First-principles data

When monoclinic ordered GeTe0.5Se0.5 (#6) is calculated with r2SCAN+rVV10, the average atomic volume at room temperature is 25.76 Å^3/atom, the mass density at room temperature is 5.67 g/cm³, the bulk modulus without zero-point or thermal effects is 34 GPa and the bulk modulus at 0 K is 34 GPa. As measured, GeTe0.5Se0.5 (alloy, R3m) has a bulk modulus of 43 GPa (synchrotron powder XRD in a diamond anvil cell).